Calculated properties

| compound | symmetry | case | theory | mean atomic volume [Å3/atom] | measured |
|---|---|---|---|---|---|
| Ca1 Cl2 N2 Sr3 | Cm, no. 8 | - | r2SCAN meta-GGA | 22.0 | - |
| intermetallic Fe₅Pt₄Ni | P4/mmm, no. 123 | - | GGA-PBEsol | 12.9 | - |
| intermetallic Ni₃AlZn₂Ga | C2/m, no. 12 | -2.4% biaxial strain in the (010) plane | r2SCAN meta-GGA | 12.6 | - |
| thallium osmium oxide (TlOsO₃) | P6₃/mmc, no. 194 | - | r2SCAN meta-GGA | 14.0 | - |
| Ba1 Na1 O6 Sc1 W1 | F4̄3m, no. 216 | - | MACE-MPA-0 (machine-learned potential) | 13.6 | - |
| stannic oxide (SnO₂) | Pbcn, no. 60 | - | r2SCAN meta-GGA | 12.0 | SnO2 (P42/mnm): volume = 11.91 Å³/atom (diffraction) |
| Li1 N3 Si2 | Cmc2₁, no. 36 | - | r2SCAN meta-GGA | 9.7 | - |
| intermetallic YCu₆Ga₄ | P6̄m2, no. 187 | - | r2SCAN meta-GGA | 14.6 | - |
| intermetallic SrNiPtGa₂ | P4/nmm, no. 129 | - | r2SCAN meta-GGA | 18.8 | - |
| Ca3 Ge1 O1 | Imma, no. 74 | - | vdW-DF3-opt1 | 20.3 | Ca3 Ge1 O1 (Pm-3m): volume = 21.14 Å³/atom (diffraction) |
| Cd2 S1 Te1 | Pmn2₁, no. 31 | at 2 GPa | SCAN+rVV10 | 28.3 | - |
| FeB-type titanium monosilicide | - | - | MS2 | 14.7 | - |
| intermetallic Fe₄Pt | I4/m, no. 87 | - | r2SCAN meta-GGA | 12.6 | - |
| B2 NiMn | Pm3̄m, no. 221 | - | PET-OMat-S (machine-learned potential) | 12.4 | volume = 13.23 Å³/atom (diffraction) |
| Mg₀.₆₂₅Ni₀.₃₇₅MoO₄ | P2/c, no. 13 | random solid solution | r2SCAN+U | 10.8 | - |
| Cu16 Pd1 S16 Si8 Te16 Zn7 | P2, no. 3 | - | r2SCANh | 21.9 | - |
| CuGa₀.₂₅Al₀.₇₅S₂ | I4̄2d, no. 122 | random solid solution | r2SCAN meta-GGA | 18.4 | - |
| YNiAgZn | R3m | - | SevenNet-l3i5 (machine-learned potential) | 18.7 | - |
| barium tin vanadium oxide (BaSnV₂O₈) | P3̄, no. 147 | - | r2SCAN meta-GGA | 15.5 | - |
| RhPd3Sn2 | Pmc21 | - | r2SCAN meta-GGA | 16.6 | - |
| B1 Li1 Se2 | I4̄2d, no. 122 | - | r2SCAN meta-GGA | 17.8 | - |
| rubidium silver chromium telluride (RbAgCrTe₃) | P2₁/m, no. 11 | - | r2SCAN+rVV10 | 29.8 | - |
| sodium lanthanum uranium sulfide (Na₃La₂US₆) | C2/m, no. 12 | - | r2SCAN meta-GGA | 25.1 | - |
| RhAs2 | Pnnm | - | r2SCAN meta-GGA | 17.6 | - |
| Cs1 La1 O8 S2 | P3̄m1, no. 164 | - | r2SCAN+D3(BJ)-ATM | 19.6 | Cs1 La1 O8 S2 (P21/c): volume = 15.53 Å³/atom (diffraction) |
| SrSnSSe | P4/mmm | - | GGA-PBEsol | 26.8 | - |
| Ag1 As1 Se1 | Pnma, no. 62 | - | SOGGA | 24.5 | - |
| O1 Sr2 Te1 | P4/nmm, no. 129 | - | r2SCAN+rVV10 | 26.8 | - |
| Ga2 O6 Se1 | P4₂/mnm, no. 136 | - | r2SCAN+rVV10 | 9.6 | - |
| intermetallic La₃RuPd₂ | Cmmm, no. 65 | - | r2SCAN meta-GGA | 23.9 | - |
| YPtF7 | P21/c | - | r2SCAN meta-GGA | 14.0 | - |
| intermetallic RbKCdSn | Amm2, no. 38 | - | r2SCAN meta-GGA | 40.0 | - |